Computed values

At the r²SCAN+rVV10 level, Ra7BaPd2Te2 [No. 164] shows an average volume per atom of 52.5 A^3/atom.

According to r²SCAN+rVV10, L12 ScIr3 has an average volume per atom of 14.9 A^3/atom.

At the r²SCAN+U level, Li4Co3Ti3Sn2O16 [No. 8] shows an average volume per atom of 10.2 A^3/atom.

According to r²SCAN, Zn3Fe2SiS8 [Pc] has an average volume per atom of 20.5 A^3/atom.

At the PBEsol level, PuGe3 [No. 221] (remark: not the ground state) shows an average volume per atom of 18.3 A^3/atom.

According to r²SCAN+rVV10, KAgSe [No. 63] has an average volume per atom of 28.2 A^3/atom. Experiment gives KAgSe (P4/nmm) a volume of 25.84 Å³/atom (diffraction).

At the PET-MAD-S 1.6 (machine-learned potential) level, TiWCSi [No. 160] (-2.4% isotropic strain within the (0001) plane) shows an average volume per atom of 12.6 A^3/atom.

According to r²SCAN, LiCdRuF6 [P-31c] has an average volume per atom of 12.4 A^3/atom.

According to r²SCAN, Zr3Pb [No. 63] has an average volume per atom of 22.9 A^3/atom.

At the LDA level, Ag2BrI [P4/mmm] shows an average volume per atom of 23.9 A^3/atom.

At the MACE-MPA-0 (machine-learned potential) level, SrPbH2O2ClBr [No. 156] (m/n superlattice, m = 1, n = 1) shows an average volume per atom of 20.3 A^3/atom.

According to PET-OMat-S (machine-learned potential), TaNi3Ge2 [No. 194] has an average volume per atom of 13.1 A^3/atom.

According to r²SCAN, wurtzite CdSe has an average volume per atom of 28.9 A^3/atom. As measured, it has a volume of 28.05 Å³/atom (diffraction).

At the PET-MAD-S 1.6 (machine-learned potential) level, Mg2Cu2PAs [No. 187] shows an average volume per atom of 16.2 A^3/atom.

According to rVV10, I-Cu2WS4 [I-42m] has an average volume per atom of 21.6 A^3/atom.

According to HISS, Ba2Rh2Zn [No. 166] (-2.4% isotropic strain within the (0001) plane) has an average volume per atom of 32.1 A^3/atom.

At the HSE03+SOC level, Mg4Cd2STe5 [P3m1] shows an average volume per atom of 25.4 A^3/atom.

At the r²SCAN level, a configurationally random alloy of MnRh0.75Pt0.25 [No. 221] shows an average volume per atom of 14.2 A^3/atom.

According to r²SCAN+rVV10, CF4 [No. 217] has an average volume per atom of 13.2 A^3/atom. When CF4 (C2/c) is measured, the volume is 13.32 Å³/atom (diffraction).

At the r²SCAN level, BiVO5 [No. 15] shows an average volume per atom of 15.7 A^3/atom.

According to r²SCAN+U, Y2Co2O7 [No. 148] has an average volume per atom of 10.8 A^3/atom.

According to r²SCAN, CsAgTe [No. 198] has an average volume per atom of 38.0 A^3/atom.

At the MACE-MPA-0 (machine-learned potential) level, CrMo3Ru2 [No. 166] (-1.2% isotropic strain within the (11-20) plane) shows an average volume per atom of 14.3 A^3/atom.

According to r²SCAN, Nb3Ni3C [No. 227] has an average volume per atom of 12.9 A^3/atom.

According to PET-OMat-S (machine-learned potential), D019 Fe3Ga (uniaxial strain ∥ [0001]: +1.6%) has an average volume per atom of 12.3 A^3/atom. Experimentally, unstrained Fe3Ga (Pm-3m) has a volume of 12.45 Å³/atom (diffraction).

According to r²SCAN, CePuPS [No. 160] has an average volume per atom of 23.9 A^3/atom.

At the r²SCAN level, Zr3FeIr2 [Cmmm] shows an average volume per atom of 17.4 A^3/atom.

According to r²SCAN, Ba2ScCmO6 [No. 225] has an average volume per atom of 15.2 A^3/atom.

At the r²SCAN level, Sr2ZnIn3 [No. 8] shows an average volume per atom of 28.1 A^3/atom.

At the r²SCAN level, ThAs2 [No. 62] shows an average volume per atom of 24.3 A^3/atom. Measurements on ThAs2 (P4/nmm) find a volume of 23.86 Å³/atom (diffraction).

According to PBEsol, CdZn3S4 [No. 115] has an average volume per atom of 20.5 A^3/atom.

According to r²SCAN, Sr2IrSiSe6 [No. 4] has an average volume per atom of 26.0 A^3/atom.